DFT results

Task: estimate the PBEsol result for V2CrB6 (space group P6/mmm).
Answer: volume 7.6 Å³/atom

Task: estimate the r²SCAN result for a random alloy of Sc0.75Lu1.25O3 (space group Ia-3).
Answer: volume 13.1 Å³/atom

Task: estimate the LDA result for orthorhombic Cu3AsSe2S2 (space group #35).
Answer: volume 19.1 Å³/atom

Q: What does r²SCAN give for orthorhombic LuPtGe (space group #62)?
A: The volume is 18.5 Å³/atom.

Task: estimate the HSE06 result for trigonal In2Ga2Sb3As (space group #156) ((0001) plane strained biaxially by -1.5%).
Answer: volume 29.8 Å³/atom

Q: What does r²SCAN give for monoclinic Mn3P4 (space group #12)?
A: The volume is 13.6 Å³/atom.

Task: estimate the PBE+D3 result for monoclinic sodium antimony disulfide.
Answer: volume 22.8 Å³/atom
Experimentally, NaSbS2 (P-1) has a volume of 23.95 Å³/atom (diffraction).

Task: estimate the r²SCAN result for TiV3CN3 (space group Pm-3m).
Answer: volume 8.9 Å³/atom

Task: estimate the r²SCAN+SOC result for orthorhombic ReNi2 (space group #63).
Answer: volume 11.8 Å³/atom

Task: estimate the HSE06 result for rhombohedral In2Ga3N3Sb2 (space group #160).
Answer: volume 18.6 Å³/atom

Q: What does LDA give for cubic Au2Al (space group #225)?
A: The volume is 17.6 Å³/atom.

Q: What does LDA give for tetragonal Ir3Ga2Al (space group #123)?
A: The volume is 13.5 Å³/atom.

Q: What does PBEsol give for monoclinic CoNi3Ge2Si2 (space group #6)?
A: The volume is 12.4 Å³/atom.

Q: What does r²SCAN+rVV10 give for NiAs-type titanium arsenide (space group #194) (under 4 GPa)?
A: The volume is 17.0 Å³/atom.

Q: What does r²SCAN give for rhombohedral K4RaU3O12 (space group #166)?
A: The volume is 17.1 Å³/atom.

Q: What does r²SCAN give for VCrIrSi (space group F-43m)?
A: The volume is 12.4 Å³/atom.